Simulation summary

Cd₄Mg₂S₃Se₂Te (space group Cm, monoclinic), +3.6% shear strain between [100] and [010]; r²SCAN; theoretical energy band gap 1.34 eV
ordered AlAs₀.₈Sb₀.₂ (space group I-4m2, tetragonal), +0.5% uniaxial strain along [001]; DD-RSH-CAM; theoretical energy band gap 1.84 eV
C₁₂H₈MoN₂O₄Zn (space group P2₁/m, monoclinic); r2SCAN+rVV10; theoretical energy band gap 2.81 eV
Pb₂S₄SnZn (space group Pmm2, orthorhombic); GGA-PBEsol; theoretical energy band gap 0.00 eV
Ag₂MgSe₄Sn (space group I-42m, tetragonal); HSE; theoretical energy band gap 1.02 eV
F₆PdTa (space group C2/m, monoclinic); HSE; theoretical energy band gap 3.43 eV
Ag₂GeIn₂Se₆ (space group Cc, monoclinic), on the r2SCAN+rVV10 structure; G0W0 from r2SCAN, plus r2SCAN's shift by spin-orbit coupling; theoretical energy band gap 1.49 eV; vs observed: optical gap 1.59 eV (single crystal, 200 K)
KYRuH6 (space group F-43m); HSE; theoretical energy band gap 3.67 eV
S₂W (space group Pmn2₁, orthorhombic); rVV10; theoretical energy band gap 0.00 eV; vs observed: S2W (2H): band gap 1.4 eV (indirect, bulk)
Al₃MoRu₂ (space group P4/mmm, tetragonal), on the lattice of Ti3MoRu2; GGA-PBEsol; theoretical energy band gap 0.00 eV
SrBeSbH (space group P3m1), -3% uniaxial strain along [0001]; HSE; theoretical energy band gap 2.02 eV
ordered NbAs₀.₂₅P₀.₇₅ (space group C2, monoclinic), +1.5% biaxial strain in the (001) plane, other dimensions held; HSE; theoretical energy band gap 0.00 eV
ScCm₂TaO₇ (space group Imma, orthorhombic); HSE; theoretical energy band gap 4.31 eV
PrTi6Sb7O24 (space group P1); r²SCAN (remark: 4f levels left out); theoretical energy band gap 2.61 eV
Mg2Si2As3P (space group C2); HSE; theoretical energy band gap 1.83 eV
O₄VW (space group Pmc2₁, orthorhombic); HSE; theoretical energy band gap 0.00 eV
Ga-1212 (Cu₂GaO₇PrSr₂); r²SCAN (remark: 4f levels left out); theoretical energy band gap 0.42 eV
tetradymite-type Bi₂SeTe₂ (space group R-3m, rhombohedral); rev-vdW-DF2; theoretical energy band gap 0.13 eV; vs observed: band gap 0.3 eV
rocksalt HLi, on the r2SCAN structure; r2SCANh; theoretical energy band gap 4.21 eV
BiInSe₃ (space group Pnma, orthorhombic); SCAN; theoretical energy band gap 1.44 eV; vs observed: BiInSe3 (alloy, R-3m): band gap 0.85 eV (film, optical)
KP (space group P212121); HSE; theoretical energy band gap 1.81 eV
AuGaS₂ (space group Fdd2, orthorhombic); HSE; theoretical energy band gap 2.59 eV
Ca2ZnSi2O7 (space group P-421m); HSE; theoretical energy band gap 5.92 eV
CoSn₂ (space group Fm-3m, cubic), -0.5% biaxial strain in the (001) plane; HSE; theoretical energy band gap 0.00 eV
CaAuGa5 (space group P4/mmm); r²SCAN; theoretical energy band gap 0.00 eV
Fe₃MnPt₁₂ (space group Im-3m, cubic); GGA-PBEsol (remark: not the ground state); theoretical energy band gap 0.00 eV
F₄MnV (space group Cmmm, orthorhombic); HSE; theoretical energy band gap 3.02 eV
AuIn₄La₂Li (space group Amm2, orthorhombic); HSE; theoretical energy band gap 0.00 eV
MgFeSi2N4 (space group Pc); HSE; theoretical energy band gap 3.51 eV
AsCaClEu (space group R3m, rhombohedral); HSE; theoretical energy band gap 1.16 eV
Cs₂Rb₆SeTe₃ (space group Fmm2, orthorhombic); HSE; theoretical energy band gap 2.53 eV
Li₂SO₄·H₂O (space group P2₁, monoclinic); B3LYP; theoretical energy band gap 7.74 eV